Computed values

## ScTaB4 (space group Pmmm)
MACE-MPA-0 (machine-learned potential) results
wavenumber of the lowest-lying optical phonon at the Brillouin zone centre (negative if imaginary): 191.5 cm-1

## zinc molybdate (space group P2/c)
LDA results
remark: without LO-TO splitting
highest optical phonon frequency at Γ: 875 cm-1
experiment: highest zone-centre phonon = 878 cm⁻¹ (powder, FT-Raman)

## rock-salt calcium sulfide (space group Fm-3m), P = 2 GPa
r2SCAN results
volume per atom: 22.5 Å^3/atom
experiment: CaS (Fm-3m) at ambient pressure: volume = 23.03 Å³/atom (diffraction)

## Pd7Ca3B2 (space group R-3m)
r2SCAN results
volume per atom: 16.6 Å^3/atom

## α-CsCl (space group Pm-3m), at 3 GPa
PBEsol results
remark: without LO-TO splitting
highest optical phonon frequency at Γ: 130 cm-1
experiment: CsCl (Pm-3m): highest zone-centre phonon = 101 cm⁻¹ (film, far-infrared transmission)

## CsO (space group P63/mmc)
revPBE+D3 results
average electron effective mass: 1.61 m_e

## molybdenum phosphide(11-20) surface (space group P-6m2), film 8.1 angstroms in thickness
PBE results
E_vac − E_F: 4.54 eV

## wurtzite aluminum nitride, +1% isotropic strain within the (0001) plane
r2SCAN+rVV10 results
volume per atom: 10.5 Å^3/atom
experiment: unstrained AlN (P63mc): volume = 10.43 Å³/atom (diffraction)